Na2CaVP2O9 (Pnma, 60 atoms per cell, diffraction) | experimental | conventional cell volume 693.8 Å³
Nd2O3 (La2O3 type, P-3m1, Z = 1) | experimental | conventional cell volume 75.57 Å³
Ba3TaGa3Si2O14 (P321, 23 atoms per cell, 298 K, diffraction) | experimental | conventional cell volume 326 Å³
CaCd2As2 (P-3m1, Z = 1) | experimental | conventional cell volume 120 Å³
SbHSF10 (P21/c, 52 atoms per cell, 130 K, diffraction) | experimental | conventional cell volume 725.9 Å³
TmInAu2 (Fm-3m, 16 atoms per cell, diffraction) | experimental | conventional cell volume 322.3 Å³